DFT results

Calculations on monoclinic NiCoP$_{2}$O$_{7}$ (C2, #5) with r2SCAN+U yield a vibrational entropy at 50 K of 13 J/(mol K), a vibrational entropy at 100 K of 46 J/(mol K), a vibrational entropy at 200 K of 121 J/(mol K), a vibrational entropy at 298 K of 185 J/(mol K), a vibrational entropy at 600 K of 332 J/(mol K) and a vibrational entropy at 1000 K of 460 J/(mol K).

With DFT (r2SCAN), we obtain for SrLaMgTaO6 (Pc) a vibrational entropy at 50 K of 16 J/(mol K), a vibrational entropy at 100 K of 58 J/(mol K), a vibrational entropy at 200 K of 144 J/(mol K), a vibrational entropy at 298 K of 217 J/(mol K), a vibrational entropy at 600 K of 370 J/(mol K) and a vibrational entropy at 1000 K of 492 J/(mol K).

With DFT (r2SCAN), we obtain for NbFeRh14 (P4/mmm) a hull distance of 31 meV atom⁻¹, a cohesive energy per atom of 5.60 eV per atom, a DOS(E$_{F}$) of 1.08 per eV per atom, a Sommerfeld parameter γ from the bare DOS at E$_{F}$ of 40.5 mJ/(mol K²) and a crystallographic density D$_{x}$ of 11.89 g/cm^3.

With r2SCAN+rVV10, we obtain for melt-quenched amorphous 75.1HfO$_{2}$·15.6Al$_{2}$O$_{3}$·9.2SiO$_{2}$ (remark: a learned potential made the glass) a phonon entropy S$_{ph}$ (T = 300 K) of 2.18 k_B per atom and a zero-point vibrational energy of 76.1 meV atom⁻¹.

Calculations on ZrTiPd (I4mm) with DFT (r2SCAN) yield a hull distance of 24 meV atom⁻¹, a cohesive energy per atom of 5.27 eV per atom, a DOS(E$_{F}$) of 0.80 per eV per atom, a Sommerfeld parameter γ from the bare DOS at E$_{F}$ of 5.64 mJ/(mol K²) and a crystallographic density D$_{x}$ of 7.55 g/cm^3.

With DFT (r2SCAN), we obtain for rhombohedral Na$_{3}$Rh(NO$_{2}$)$_{6}$ (R$\bar{3}$m, #166) a vibrational entropy at 50 K of 40 J/(mol K), a vibrational entropy at 100 K of 136 J/(mol K), a vibrational entropy at 200 K of 315 J/(mol K), a vibrational entropy at 298 K of 449 J/(mol K), a vibrational entropy at 600 K of 739 J/(mol K) and a vibrational entropy at 1000 K of 990 J/(mol K).

Calculations on rhombohedral LaScAl$_{4}$ (R$\bar{3}$m, #166) with DFT (r2SCAN) yield a hull distance of 54 meV atom⁻¹, a cohesive energy per atom of 4.20 eV per atom, a DOS(E$_{F}$) of 0.66 per eV per atom, a Sommerfeld parameter γ from the bare DOS at E$_{F}$ of 9.36 mJ/(mol K²) and a crystallographic density D$_{x}$ of 3.96 g/cm^3.

Calculations on monoclinic Zr$_{6}$Sb$_{2}$N (C2/m, #12) with DFT (r2SCAN) yield a hull distance of 43 meV atom⁻¹, a cohesive energy per atom of 5.80 eV per atom, a DOS(E$_{F}$) of 0.53 per eV per atom, a Sommerfeld parameter γ from the bare DOS at E$_{F}$ of 11.34 mJ/(mol K²), a crystallographic density D$_{x}$ of 7.29 g/cm^3 and a ΔH$_{f}$ (incl. SOC) of -0.914 eV per atom.

With DFT (r2SCAN), we obtain for orthorhombic Ba$_{3}$HfF$_{10}$ (Cmcm, #63) a C$_{V}$ at 50 K of 81 J/(mol K), a C$_{V}$ at 100 K of 172 J/(mol K), a C$_{V}$ at 200 K of 273 J/(mol K), a C$_{V}$ at 298 K of 309 J/(mol K), a C$_{V}$ at 600 K of 339 J/(mol K) and a C$_{V}$ at 1000 K of 346 J/(mol K).

Calculations on orthorhombic BaMg$_{3}$In$_{3}$ (Pmmn, #59) with DFT (r2SCAN) yield a hull distance of 7 meV atom⁻¹, a cohesive energy per atom of 2.41 eV per atom, a DOS(E$_{F}$) of 0.35 per eV per atom, a Sommerfeld parameter γ from the bare DOS at E$_{F}$ of 5.67 mJ/(mol K²) and a crystallographic density D$_{x}$ of 4.81 g/cm^3.

Calculations on Ba6Au3Sb (P21/m) with DFT (r2SCAN) yield a hull distance of 41 meV atom⁻¹, a cohesive energy per atom of 3.29 eV per atom, a DOS(E$_{F}$) of 0.59 per eV per atom, a Sommerfeld parameter γ from the bare DOS at E$_{F}$ of 13.9 mJ/(mol K²), a crystallographic density D$_{x}$ of 6.01 g/cm^3 and a ΔH$_{f}$ (incl. SOC) of -0.784 eV per atom.

With DFT (r2SCAN), we obtain for orthorhombic YMgB$_{4}$ (Pbam, #55) a hull distance of 84 meV atom⁻¹, a cohesive energy per atom of 5.57 eV per atom, a DOS(E$_{F}$) of 0.13 per eV per atom, a Sommerfeld parameter γ from the bare DOS at E$_{F}$ of 1.80 mJ/(mol K²) and a crystallographic density D$_{x}$ of 4.01 g/cm^3.

Calculations on TiZn3 (P63/mmc) with PBEsol+DMFT yield a Sommerfeld constant of 5.960 mJ/(mol K²).

With PBEsol+DMFT, we obtain for orthorhombic RuB$_{2}$ a Sommerfeld constant of 1.476 mJ/(mol K²). Experiment gives it a Sommerfeld coefficient of 1.65 mJ/(mol K²) (from 0.085 to 3 K, from the heat capacity, on a polycrystal).

Calculations on orthorhombic Ca$_{2}$FeRu$_{3}$Si$_{2}$P$_{2}$ (Ima2, #46) with PBEsol+DMFT yield a Sommerfeld constant of 16.83 mJ/(mol K²).

Calculations on orthorhombic ordered In$_{0.2}$Al$_{0.8}$As$_{0.6}$Sb$_{0.4}$ (Imm2, #44) with DFT-PBEsol yield a lowest optical-branch frequency at the BZ center (negative for an imaginary mode) of 47.05 cm^-1, a coefficient of linear expansion at room temperature averaged over the three principal axes of 3.372 ×10⁻⁶ K⁻¹, a Grüneisen parameter at room temperature of 0.428, a C$_{P}$(T = 300 K) of 45.54 J/(mol K) and a S(298.15 K) of 66.24 J/(mol K).

Calculations on cubic NbMnRuAl (F$\bar{4}$3m, #216) with DFT (r2SCAN) yield a hull distance of 63 meV atom⁻¹, a cohesive energy per atom of 5.31 eV per atom, a DOS(E$_{F}$) of 0.48 per eV per atom, a Sommerfeld parameter γ from the bare DOS at E$_{F}$ of 4.52 mJ/(mol K²) and a crystallographic density D$_{x}$ of 7.75 g/cm^3.

Calculations on tetragonal Sc$_{2}$Cu$_{2}$S$_{5}$ (P4$_{2}$/m, #84) with PBEsol+DMFT yield a Sommerfeld constant of 6.669 mJ/(mol K²).

Calculations on monoclinic SiSeS (P2$_{1}$/c, #14) with r2SCAN+rVV10, quasi-harmonic to first order, at constant pressure, with the electrons' part, if any yield a heat capacity at constant pressure at room temperature (r2SCAN) of 63.9 J/(mol K).

Calculations on orthorhombic Sr$_{2}$RhPtSn$_{4}$ (Amm2, #38) with DFT (r2SCAN) yield a hull distance of 8 meV atom⁻¹, a cohesive energy per atom of 4.21 eV per atom, a DOS(E$_{F}$) of 0.37 per eV per atom, a Sommerfeld parameter γ from the bare DOS at E$_{F}$ of 6.96 mJ/(mol K²), a crystallographic density D$_{x}$ of 7.92 g/cm^3 and a ΔH$_{f}$ (incl. SOC) of -0.730 eV per atom.

Calculations on Mn3Ni2RhAs3 (Amm2) with DFT (r2SCAN) yield a hull distance of 14 meV atom⁻¹, a cohesive energy per atom of 4.11 eV per atom, a DOS(E$_{F}$) of 0.38 per eV per atom, a Sommerfeld parameter γ from the bare DOS at E$_{F}$ of 8.01 mJ/(mol K²) and a crystallographic density D$_{x}$ of 7.97 g/cm^3.

With DFT (r2SCAN), we obtain for orthorhombic SrNi$_{2}$GeN (Cmcm, #63) a hull distance of 101 meV atom⁻¹, a cohesive energy per atom of 4.40 eV per atom, a DOS(E$_{F}$) of 0.48 per eV per atom, a Sommerfeld parameter γ from the bare DOS at E$_{F}$ of 5.65 mJ/(mol K²) and a crystallographic density D$_{x}$ of 6.61 g/cm^3.

Calculations on Ni7Sb (P-6m2) with PBEsol+DMFT yield a Sommerfeld constant of 72.824 mJ/(mol K²).

With PBEsol+DMFT, we obtain for HfFe4Au (F-43m) a Sommerfeld constant of 191.64 mJ/(mol K²).